{"compound": "Ga2InP2As", "space_group": "P3m1, no. 156", "method": "PET-OMat-S (machine-learned potential)", "formation energy [eV atom⁻¹]": -0.31}
{"compound": "CdCl2", "space_group": "R-3m, no. 166", "system": "two-dimensional crystal, 4 layers thick", "method": "vdW-DF-cx", "cleavage energy [J/m2]": 0.30}
{"compound": "half-Heusler ScNiSb", "space_group": "F-43m", "system": "+0.75% biaxial strain in the (001) plane", "method": "PBEsol", "softest optical mode frequency at q = 0 (negative if unstable) [1/cm]": 199.6, "mean κ_lat (T = 300 K) [W m-1 K-1]": 13.75, "in-plane (⊥ c) lattice thermal conductivity at 300 K [W m-1 K-1]": 13.56, "c-axis lattice thermal conductivity at 300 K [W m-1 K-1]": 14.12, "average lattice thermal conductivity of the isotopically pure crystal at 300 K [W m-1 K-1]": 14.18, "observed": "unstrained ScNiSb (F-43m): thermal conductivity 8.1 W/(m K) (295 K, measured total)"}
{"compound": "KAuS", "space_group": "Cmcm", "method": "HSE06", "static k value": 12.8}
{"compound": "NiMo3B3", "space_group": "Cmcm, no. 63", "method": "PBE", "ρ [g/cm3]": 8.67, "ΔE vs. competing phases [meV/atom]": -2, "E_coh [eV atom⁻¹]": 6.56, "electronic DOS g(E_F) [per eV per atom]": 0.38}
{"compound": "PaIO6", "space_group": "R-3, no. 148", "method": "PBEsol", "calculated lowest direct bandgap [eV]": 2.34}
{"compound": "BiGeSbSe4", "space_group": "R3m, no. 160", "method": "derived from perturbation theory for the dielectric response (r²SCAN)", "largest principal refractive index": 5.05, "average Born effective charge of Ge [e]": 5.28}
{"compound": "BeAl2Te4", "space_group": "I-42m", "method": "HSE06+D3", "calculated VBM–CBM gap [eV]": 1.86}
{"compound": "B2 CdGd", "method": "PBEsol", "net spin moment [Bohr magnetons per atom]": 3.79}
{"compound": "wurtzite ZnSe", "space_group": "P63mc", "system": "at 2 GPa", "method": "HSE06@PBE", "calculated minimum vertical band gap [eV]": 2.569, "observed": "ZnSe (wurtzite, P63mc) at ambient pressure: band gap 2.8 eV"}
{"compound": "GaTi2C MAX phase", "space_group": "P6_3/mmc, no. 194", "system": "compare: mixture", "method": "LDA", "V_0 (LDA) [Å3/atom]": 12.98, "LDA-calculated formation enthalpy ΔH_f at 0 K [eV atom⁻¹]": -0.836}
{"compound": "Ir7Ni2C", "space_group": "P-3m1, no. 164", "method": "r2SCAN", "formation energy [eV atom⁻¹]": 0.14}
{"compound": "Ru2LaAs2", "space_group": "I4/mmm, no. 139", "method": "r2SCAN", "mean atomic volume [Å3/atom]": 19.1}
{"compound": "AlSb", "method": "HSE06", "calculated VBM–CBM gap [eV]": 1.82, "observed": "band gap 1.6 eV (300 K)"}
{"compound": "BeLiBO3", "space_group": "P1, no. 1", "method": "an optimally tuned hybrid (PBE-based)", "excess of the minimum direct energy gap over E_g as predicted by the optimally tuned hybrid [eV]": 0.18, "tuned fraction of short-range exact exchange [%]": 35.8, "quadratic spread of the Wannier function used to tune the functional [Å²]": 0.89}
{"compound": "Hf6Sn2B", "space_group": "P-62m", "system": "element: Sn", "method": "PBEsol, harmonic", "softest optical mode frequency at q = 0 in GGA-PBEsol (negative if unstable) [1/cm]": 76, "PBEsol wavenumber of the highest mode at q = 0 with no LO-TO correction [1/cm]": 534, "lowest cell-doubling zone-boundary phonon frequency from PBEsol (imaginary frequencies given as negative) [1/cm]": 56, "most negative imaginary-mode wavenumber calculated with the PBEsol functional (0 if none) [1/cm]": 0, "maximum phonon frequency (PBEsol) [1/cm]": 554, "average phonon wavenumber in GGA-PBEsol [1/cm]": 161}
{"compound": "hexagonal Ag2O", "space_group": "P-3m1", "method": "PBEsol", "bulk resistivity at room temperature [uOhm cm]": 35.2}
{"compound": "InBPSb", "space_group": "R3m, no. 160", "system": "+1.5% biaxial strain parallel to (0001)", "method": "PET-MAD-S 1.6 (machine-learned potential)", "energy relative to the unstrained structure [meV/atom]": 4.628, "⟨σ_∥⟩ (tension positive) [GPa]": 2.288}
{"compound": "CuWMoAl", "space_group": "F-43m", "method": "SevenNet-l3i5 (machine-learned potential)", "remark": "without LO-TO splitting", "highest optical phonon frequency at Γ [1/cm]": 257}
{"compound": "antifluorite K2S", "system": "at a pressure of 6 GPa", "method": "PBEsol", "Hill-averaged shear modulus G_H [GPa]": 8.31, "Young's modulus (Voigt–Reuss–Hill average) [GPa]": 23.46, "elastic stiffness constant C11 [GPa]": 57.66, "elastic stiffness constant C12 [GPa]": 38.14, "elastic stiffness constant C44 [GPa]": 7.45}
{"compound": "ZrFeS", "space_group": "F-43m, no. 216", "method": "HSE06", "calculated VBM–CBM gap [eV]": 1.31}
{"compound": "AlGa2N3", "space_group": "P3m1, no. 156", "system": "+1% biaxial strain parallel to (0001)", "method": "PBEsol", "directionally averaged hole effective mass (harmonic mean) [m_e]": 0.440, "Hill-averaged shear modulus G_H [GPa]": 108.5, "Young's modulus (Voigt–Reuss–Hill average) [GPa]": 271.2, "elastic stiffness constant C11 [GPa]": 355.8, "elastic stiffness constant C12 [GPa]": 104.5}
{"compound": "Tl2Lu3AsSe4", "space_group": "R-3m", "method": "LAK", "calculated smallest vertical gap minus band gap with the Lebeda–Aschebrock–Kümmel (LAK) functional [eV]": 1.29}
{"compound": "NiK3F6", "space_group": "P2_1/c, no. 14", "method": "r²SCAN+U", "highest magnetic moment on any atom [Bohr magnetons]": 0.90, "saturation magnetization [T]": 0.00}
{"compound": "TaScN2", "space_group": "P6_3/mmc, no. 194", "method": "r2SCAN", "shear modulus G [GPa]": 211.5, "E-modulus [GPa]": 511}
{"compound": "CaVO4H", "space_group": "P1, no. 1", "method": "r2SCAN", "self-trapping energy E_ST for electrons [eV]": 1.50, "electron polaron level below the CBM [eV]": 3.25, "depth of the self-trapped electron level on V [eV]": 3.25}
{"compound": "HgO", "space_group": "F-43m, no. 216", "method": "HSE06 with spin-orbit coupling", "SOC-included electronic gap at the HSE06 level [eV]": 0.15, "signed inversion gap at the HSE06 level (positive if normal, negative if inverted) [eV]": -1.09}
{"compound": "Cs3Ba2As2I", "space_group": "C2/c", "method": "PBE", "net spin moment [Bohr magnetons per atom]": 0.00}
{"compound": "Ni3Sr2Te2O12", "space_group": "C2, no. 5", "method": "r²SCAN+U", "mean atomic volume [Å3/atom]": 13.5}
{"compound": "Rb2Ag2SeS", "space_group": "Amm2", "method": "r²SCAN+rVV10", "ρ [g/cm3]": 4.62, "ΔE vs. competing phases [meV/atom]": 19, "E_coh [eV atom⁻¹]": 3.07}
{"compound": "BiSbSeTe2", "space_group": "C2/m", "system": "sheet, 1 layer", "method": "HSE06@PBE", "calculated VBM–CBM gap [eV]": 1.16}
{"compound": "TiMnO3", "space_group": "R3c, no. 161", "method": "r²SCAN+U+rVV10", "largest altermagnetic band splitting [eV]": 0.08, "stabilization energy of the best altermagnetic state over the best non-altermagnetic state [meV per magnetic atom]": 0.5}